Calculated properties

According to r2SCAN+rVV10, RuIrTeO6 (P21/c) has a formation enthalpy of -1.10 eV per atom.
According to DFT-r2SCAN, hexagonal Hf2 Ru1 V3 (P6₃/mmc, no. 194) has an ε2^inter(3 eV) of 19 and an ε2^inter(5 eV) of 9.0.
At the DFT-r2SCAN level, hexagonal Ba1 Cd4 Eu1 (P6/mmm, no. 191) shows a N_5d(EF) of Ba in states/(eV·Ba atom) of 0.67, a N_5d(EF) of Eu in states/(eV·Eu atom) of 1.09, a N_4f(EF) of Eu in states/(eV·Eu atom) of 0.44 and a N_4d(EF) of Cd in states/(eV·Cd atom) of 0.005.
According to r2SCAN+rVV10, P-4m2 AlInP2(001) [zincblende (100)] on Pca21 CoAsS(010) has a work of separation of 0.984 J m⁻², a minimum distance across the interface d_min of 2.59 Å and an interface dipole of -0.809 eV.
At the r2SCAN+rVV10 level, SnO₂ (100)/HfS₂ (0001) shows a work of separation of 0.299 J m⁻², a minimum distance across the interface d_min of 3.06 Å and an interface dipole of 0.362 eV.
At the r2SCAN+rVV10 level, monoclinic LiOH·H₂O (C2/m, no. 12) shows an elastic tensor component C44 of 19.1 GPa, an elastic tensor component C55 of 22.7 GPa, an elastic tensor component C66 of 18.6 GPa, an elastic tensor component C15 of 14.9 GPa, an elastic tensor component C25 of 7.6 GPa and an elastic tensor component C35 of -0.1 GPa.
According to DFT-r2SCAN, orthorhombic Ba1 Cu1 Gd2 O5 (Pnma, no. 62) has an energy separation to the next valence band of the same spin of 0.00 eV.
At the r2SCAN+rVV10 level, trigonal F6 Hg3 U1 (P3̄1m, no. 162) shows a C_abs/V of a small sphere in water (400–700 nm) of 76 μm²/μm³ and a C_abs/V of a small sphere in water (700–1350 nm) of 1.3 μm²/μm³.
At the r2SCAN+rVV10 shifted to the HSE06 gap level, monoclinic Ba2 Cu2 Hf1 Se5 (C2/m, no. 12) shows a n (λ = 589 nm, E at 12° to a) of 2.84, a refractive index at 589 nm for light polarized along b of 3.07 and a refractive index at 589 nm at 14° to the c axis of 3.34.
According to DFT-HSE06, triclinic C₇H₁₄O₂Cl₂ (P1, no. 1) has a calculated band gap of 6.58 eV.
At the DFT-r2SCAN level, tetragonal Hf1 Pd2 Ti3 (P4mm, no. 99) shows an average Bader volume of Hf of 18.6 Å3, an average Bader volume of Ti of 12.6 Å3 and an average Bader volume of Pd of 21.7 Å3.
At the DFT-PBEsol level, monoclinic Al1 Ge1 P1 (Cm, no. 8) (remark: doubtful) shows a static k value of 13.1.
At the r2SCAN+rVV10 level, Ba12Mg2ZrAs8Se4 (P2) shows a volumetric mass density of 4.87 g/cm^3, an energy relative to competing phases of 34 meV/atom and a cohesive energy per atom of 4.25 eV per atom.
At the r2SCAN+rVV10 level, C5H5O3N (P-1) shows a formation enthalpy of -0.37 eV per atom.
According to DFT-r2SCAN, cubic Cu4 Hf1 Mg1 (F4̄3m, no. 216) has a net magnetization of 0.00 μ_B/atom.
At the r2SCAN+rVV10 level, tetragonal Ac1 Br6 K1 Sn1 (P4₂nm, no. 102) shows a formation energy relative to the convex hull of 108 meV/atom, a cohesive energy per atom of 3.59 eV per atom, a volumetric mass density of 4.02 g/cm^3 and a formation enthalpy with spin-orbit coupling of -1.677 eV per atom.
At the r2SCAN+rVV10 level, monolayer WSe2 on Fe(110) shows an unrelaxed W_sep of 1.168 J m⁻², a vertical separation dz at the interface of 2.362 Å, a work function Φ of the contact of 4.920 eV and a ΔE_vac on adding the sheet of -0.672 eV.
At the r2SCAN + spin-orbit coupling level, n-type carriers in monoclinic Ge1 S4 Tl4 (Cc, no. 9) shows a 600 K Seebeck coefficient when doped to 1e+18 carriers per cubic centimeter of -662 μV/K, a 600 K Seebeck coefficient when doped to 1e+19 carriers per cubic centimeter of -464 μV/K, a 600 K Seebeck coefficient when doped to 1e+20 carriers per cubic centimeter of -273 μV/K and a 600 K Seebeck coefficient when doped to 1e+21 carriers per cubic centimeter of -103 μV/K.
At the r2SCAN with HSE06 band edges level, a H interstitial defect (Hᵢ) in tetragonal Ga1 O1 (P4₁2₁2, no. 92) (at the allowed chemical potentials that minimize its formation energy) shows a defect formation energy E^f for a mid-gap Fermi level of 1.72 eV.
At the DFT-r2SCAN level, tetragonal As1 Cu1 Ge1 Zr1 (P4/nmm, no. 129) shows a number of 4d electrons per zirconium atom in filled states of 3.2, a DOS-weighted average of E − EF over occupied Zr 4d states of -2.74 eV, a number of 3d electrons per copper atom in filled states of 9.7, a DOS-weighted average of E − EF over occupied Cu 3d states of -3.54 eV, a number of 4s electrons per germanium atom in filled states of 1.4 and a DOS-weighted average of E − EF over occupied Ge 4s states of -9.23 eV.
At the DFT-PBEsol level, tetragonal C2 Si1 Ti1 (P4̄m2, no. 115) ([001] axis strained uniaxially by +2%) (remark: without LO-TO splitting) shows a highest optical phonon frequency at Γ of 810 1/cm.
At the r2SCAN+rVV10 level, orthorhombic Cl2 Li1 Rb1 (Cmcm, no. 63) shows an atomic volume of 26.0 A^3/atom.
According to r2SCAN+rVV10 with HSE06 band edges, Mg on the Al site (Mg_Al) in monoclinic Ag2 Al2 Se3 Te1 (C2, no. 5) has a (0/1−) thermodynamic transition level above the valence band edge of 0.14 eV and a (0/1−) thermodynamic transition level below the conduction band edge of 2.05 eV.
According to DFT-r2SCAN, the (100) facet of orthorhombic Ni2 P1 Sn1 (Pnma, no. 62) (non-spin-polarized) has a surface energy of 0.97 J m⁻².
At the DFT-r2SCAN level, rhombohedral Al2 La3 Ni7 (R3̄m, no. 166) shows an ε2^inter(3 eV) of 15 and an ε2^inter(5 eV) of 7.7.
According to DFT-r2SCAN, orthorhombic Ge2 Rh1 Y1 (Immm, no. 71) has a C_abs/V of a small sphere in water (400–700 nm) of 14 μm²/μm³ and a C_abs/V of a small sphere in water (700–1350 nm) of 6.6 μm²/μm³.
According to r2SCAN with HSE06 band edges, O on N's site in CdCN2 (R-3m) has a no. of unpaired electrons for defect charge +1 of 0.00, a no. of unpaired electrons for defect charge 0 of 1 and a no. of unpaired electrons for defect charge -1 of 0.00.
At the DFT-r2SCAN level, hexagonal B6 Ta2 Ti1 (P6/mmm, no. 191) shows a number of 3d electrons per titanium atom in filled states of 2.9, a DOS-weighted average of E − EF over occupied Ti 3d states of -3.68 eV, a number of 5d electrons per tantalum atom in filled states of 3.9, a DOS-weighted average of E − EF over occupied Ta 5d states of -5.01 eV, a number of 2p electrons per boron atom in filled states of 2.5 and a DOS-weighted average of E − EF over occupied B 2p states of -6.47 eV.
At the r2SCAN + spin-orbit coupling level, trigonal Al2 Mo1 O9 Sr3 (P3̄m1, no. 164) shows an intrinsic Seebeck coefficient at 900 K of 36 μV/K.
At the DFT-r2SCAN level, Ru-1212 (Sr₂GdCu₂RuO₈) (P4/mbm, no. 127) (remark: metallic, and in good metals electrons carry most of the heat) shows a B/G of 1.98, a P-wave velocity VP of 6.07 km/s, a transverse sound velocity of 3.33 km/s, a Debye-averaged speed of sound of 3.72 km/s, a θD of 482 K and a minimum lattice contribution to the thermal conductivity of 1.3 W m-1 K-1.
At the HSE06+D3(BJ) level, cubic Cd1 O1 (Fm3̄m, no. 225) shows an atomic volume of 12.6 A^3/atom. In experiments on Cd1 O1 (Fm-3m), the volume is 12.95 Å³/atom (diffraction).
According to r2SCAN+rVV10, monoclinic Ce1 Cu2 K2 Se4 (C2/m, no. 12) has an electron mass parallel to the b-axis of 8.7 m_e.